Crystal	Symmetry	Case	Theory	Remark	Linear specific heat coefficient γ [mJ/(mol K²)]	lab value
Hf2V3Os	R-3m	-	PBEsol+DMFT	-	12.894	-
BaNiPdP4	I-4m2	-	PBEsol+DMFT	-	5.824	-
IrCo3Ag	R3m	-	PBEsol+DMFT	-	76.40	-
Ti4TaCrSi4	P3m1	-	PBEsol+DMFT	-	42.84	-
VAu	P21/m	(100) facet, thickness t = 5.5 Å	PBEsol+DMFT	-	7.990	-
Co2NiGa3	P-3m1	(10-10) facet, thickness t = 3.5 Å	PBEsol+DMFT	-	59.316	-
WRu2Ni	P4/mmm	-	PBEsol+DMFT	-	6.572	-
CaCuOSe	P4/nmm	-	PBEsol+DMFT	-	4.924	-
Ti2AlO5	Cmcm	-	PBEsol+DMFT	-	9.288	-
LaTi2CoIr	Cmcm	-	PBEsol+DMFT	-	13.950	-
VNi2Zn	Cmmm	-	PBEsol+DMFT	-	8.920	-
Cr5Mn	-	(100) surface slab, ≈13-Å-thick layer, film plane {100} in the underlying cubic frame	PBEsol+DMFT	-	48.018	-
TiCoCuIr	F-43m	-	PBEsol+DMFT	-	39.648	-
Ti2FeIr2PdZnGa	I212121	-1.2% uniaxial strain along [100]	PBEsol+DMFT	-	13.160	-
Mn2MoN	R3m	(11-20) plane strained biaxially by -2%	PBEsol+DMFT	-	20.084	-
MnFe6	C2/m	+3% strain along [010], no Poisson relaxation	PBEsol+DMFT	not the ground state	59.150	-
V2WSi6	C222	-	PBEsol+DMFT	-	12.438	-
Zr4Ta3TiGe4	I-42m	-	PBEsol+DMFT	-	19.55	-
Nb2Co5Ni	Cmmm	-	PBEsol+DMFT	-	57.320	-
LaNiO3	R-3c	-	PBEsol+DMFT	-	9.360	Sommerfeld coefficient = 11.7 mJ/(mol K²) (on a single crystal)
Hf6VZn5	Cmmm	(010) facet, thickness t = 13.9 Å	PBEsol+DMFT	-	26.82	-
Zn2GeVAs4	I-42m	in the unit cell of Zn2GeSiAs4	PBEsol+DMFT	-	22.504	-
CoPt5	C2/m	at 16 GPa	PBEsol+DMFT	-	66.96	-
HfV2N	P4/nmm	-	PBEsol+DMFT	-	10.572	-
ZrCo7	Fm-3m	in the unit cell of ZrIr7	PBEsol+DMFT	-	335.28	-
FeGe2 (iron digermanide)	I4/mcm	at 6 GPa	PBEsol+DMFT	-	27.399	-
VTeSe4	C2/m	freestanding sheet, 2L	PBEsol+DMFT	-	40.590	-
BaAg2VS4	I222	-	PBEsol+DMFT	-	47.272	-
TiFe2Ga	Fm-3m	(110) surface, 4.1 Å film	PBEsol+DMFT	-	32.144	-
Ta4FeZn	P4/mmm	-	PBEsol+DMFT	-	16.134	-
Co3Sn2Sb	P4/mmm	-	PBEsol+DMFT	-	29.964	-
Ti3FeIr2	P4/mmm	(110) facet, thickness t = 4.1 Å	PBEsol+DMFT	-	43.434	-